Calculated properties

PBEsol run on BaNi4O8 [R-3m] finished: volume = 13.2 Å³/atom
r2SCAN run on Cu10Si3 [P-43m] finished: volume = 11.8 Å³/atom
PET-MAD-S 1.6 (machine-learned potential) run on orthorhombic ordered Ba0.5Sr0.5MgZnN2 [Amm2] finished: volume = 17.4 Å³/atom
r2SCAN run on orthorhombic Mn3As [Cmcm] finished: volume = 15.3 Å³/atom
r2SCAN+rVV10 run on monoclinic C6H8BrNO [P21/c] finished: volume = 10.5 Å³/atom; vs measured: volume 10.88 Å³/atom (295 K, diffraction)
r2SCAN run on CoIr3 [I4/mmm] finished: volume = 13.6 Å³/atom
r2SCAN run on tetragonal ordered CaSe0.5Te0.5 [P4/mmm] finished: volume = 29.6 Å³/atom
PBEsol run on tetragonal In2AlAsSb2 [I-4m2], +1.5% isotropic strain within the (001) plane finished: volume = 31.1 Å³/atom
r2SCAN+rVV10 run on NaZn2GaSe4 [I-42m] finished: volume = 24.3 Å³/atom
r2SCAN+U+rVV10 run on CsCaMnCl5 [C2/c] finished: volume = 31.7 Å³/atom
PBEsol run on orthorhombic Sc3SiSe2 [Immm] finished: volume = 19.7 Å³/atom
r2SCAN run on NbV2Al2 [C2/m] finished: volume = 15.2 Å³/atom
r2SCAN run on trigonal BaOsGeO6 [P312] finished: volume = 14.5 Å³/atom
r2SCAN run on Mg2Cr5C3 [P21/m] finished: volume = 11.8 Å³/atom
BEEF-vdW run on monoclinic Bi2LuO4F [C2/m] finished: volume = 15.1 Å³/atom
PBEsol run on D1a WNi4 finished: volume = 11.3 Å³/atom; vs measured: volume 11.67 Å³/atom (diffraction)